crystal & symmetry & system & functional & remark & result & experimental value \\
\hline
8H-CdI2 & #156 & - & r2SCAN+rVV10 & - & electrons per atom (filled shells, Cd 4d) 10; band centre from the valence band top (filled shells, Cd 4d) -7.72 eV; electrons per atom (filled shells, I 5p) 5.5; band centre from the valence band top (filled shells, I 5p) -1.47 eV & - \\
HfNi2Zn & #225 & - & DFT-r2SCAN & - & volume 13.6 Å³ per atom & - \\
PtAlNbO6 & Pbcn & - & DFT-r2SCAN & - & volume 10.3 Å³ per atom & - \\
ordered SnTe0.5Se0.5 & #26 & - & r2SCAN+rVV10 shifted to the HSE06 gap & - & refractive index at long wavelengths 4.21; electronic permittivity 17.7; refractive index at 589 nm 5.78; birefringence at long wavelengths 0.243; birefringence at 589 nm 1.212; onset of direct absorption at 1 per μm 1.17 eV & - \\
ScHfZr2N4 & #166 & (01-15) facet & DFT-r2SCAN & - & work function 2.51 eV & - \\
YBi2FeO6 & R3 & - & r2SCAN+U & - & elastic constant (C15) -13.2 GPa & - \\
La3Se2S & Immm & - & r2SCAN+rVV10 & - & band centre from the Fermi level (filled shells, S 3p) -4.68 eV & - \\
Ca2ZnAs2 & Cmc21 & - & DFT-r2SCAN & - & elastic constant (C11) 127 GPa; elastic constant (C12) 35.3 GPa; elastic constant (C13) 30.3 GPa; elastic constant (C22) 91.3 GPa; elastic constant (C23) 35.0 GPa; elastic constant (C33) 65.4 GPa & - \\
HfH2 on GaP(110) & - & - & r2SCAN with HSE06 band edges & this method failed its lab check & electron barrier 1.08 eV; hole barrier 1.15 eV & - \\
Zr6OsCl15 & #229 & - & r2SCAN+rVV10 & - & net moment 0.04 μB per atom & - \\
SbS2 & #12 & (001) facet & r2SCAN+rVV10 & - & surface energy 0.21 J/m² & - \\
Ca5VN5 & #57 & - & DFT-r2SCAN & - & shear modulus 55.5 GPa; Young's modulus 141 GPa; Poisson ratio 0.27; density 3.18 g/cm³; hydrostatic bulk modulus 101 GPa; universal anisotropy index 0.18 & - \\
MnMoBO4 & #4 & - & DFT-HSE06 & - & computed least direct gap 3.21 eV; density 5.23 g/cm³; energy above competing phases 60 meV/atom & - \\
CoSi2 & #123 & - & PET-OMat-S (machine-learned potential) & - & volume 12.7 Å³ per atom & CoSi2 (Fm-3m): volume = 12.87 Å³/atom (diffraction) \\
ordered Si0.5Ge0.5N & #31 & - & DFT-r2SCAN & - & mean electronic relative permittivity 5.234; long-wavelength refractive index (mean over directions) 2.288 & - \\
Ca2NBr & #166 & electrons in the conduction band & r2SCAN + SOC & - & Seebeck coefficient at 600 K (doping 1e+18 per cm³) -631 μV/K; Seebeck coefficient at 600 K (doping 1e+19 per cm³) -434 μV/K; Seebeck coefficient at 600 K (doping 1e+20 per cm³) -241 μV/K; Seebeck coefficient at 600 K (doping 1e+21 per cm³) -85 μV/K & - \\
Ag2MnAsSe4 & I-4 & - & r2SCAN+rVV10 & - & states at the Fermi level 0.076 per eV per atom & - \\
Li2MgTiO4 & #5 & - & DFT-r2SCAN & - & computed least direct gap 2.63 eV & - \\
Ta6AlGe & #200 & - & MACE-MPA-0 (machine-learned potential) & - & bulk modulus 183 GPa & - \\
Sr6Au(CN2)2N3 & #18 & - & DFT-r2SCAN & - & field gradient's asymmetry (C) 0.02 & - \\
K2NbF6 & P42/mnm & - & DFT-r2SCAN & - & nearest neighbours (Nb–F) 1.94 Å; nearest neighbours (K–F) 2.57 Å & - \\
Ta5GaSi2 & #140 & - & DFT-r2SCAN & - & shear modulus 144 GPa; Young's modulus 354 GPa; Poisson ratio 0.23; density 13.3 g/cm³; hydrostatic bulk modulus 220 GPa; universal anisotropy index 0.03 & - \\
SrPdF6 & R-3m & - & DFT-r2SCAN & - & energy of formation -2.57 eV per atom & - \\
ZnBeSe2 & #31 & - & DFT-HSE06 & - & computed band gap 3.38 eV & - \\
Cd3SeS2 & #43 & cobalt dopant on a cadmium site (Co(Cd)), 16b site (0.01, 0.08, 0.5) & r2SCAN+rVV10 with HSE06 band edges & further charges may be stable & transition level above valence band (+1/0) 0.15 eV; transition level below conduction band (+1/0) 1.75 eV & - \\
CrFeCoPb & #216 & - & PET-OMat-S (machine-learned potential) & - & lowest optical phonon at the zone centre (negative if imaginary) 170.4 cm⁻¹ & - \\
NaLiIn2I4 & P2/m & - & r2SCAN+rVV10 shifted to the HSE06 gap & - & refractive index at 589 nm (along b) 2.40; refractive index at 589 nm (along a) 2.40; refractive index at 589 nm (perpendicular to the ab plane) 2.55 & - \\
Hg5SnSe4Te2 & #25 & - & DFT-r2SCAN & - & density of states within about 0.4 eV of the Fermi level 0.430 states/eV per atom & - \\
Au3Bi & #59 & - & DFT-HSE06 & - & computed band gap with spin-orbit coupling 0.00 eV & - \\
zinc-blende MgSe & F-43m & holes & r2SCAN + SOC & - & Seebeck coefficient at 900 K (doping 1e+18 per cm³) 785 μV/K; Seebeck coefficient at 900 K (doping 1e+19 per cm³) 587 μV/K; Seebeck coefficient at 900 K (doping 1e+20 per cm³) 391 μV/K; Seebeck coefficient at 900 K (doping 1e+21 per cm³) 210 μV/K & - \\
PtSSe & #166 & 2D form, number of layers: 2 & optB88-vdW & - & computed smallest direct gap 1.331 eV & - \\
Mg2PdAu6 & #12 & (010) facet, 7.9 Å thick layer & DFT-r2SCAN & - & surface energy 1.21 J/m² & - \\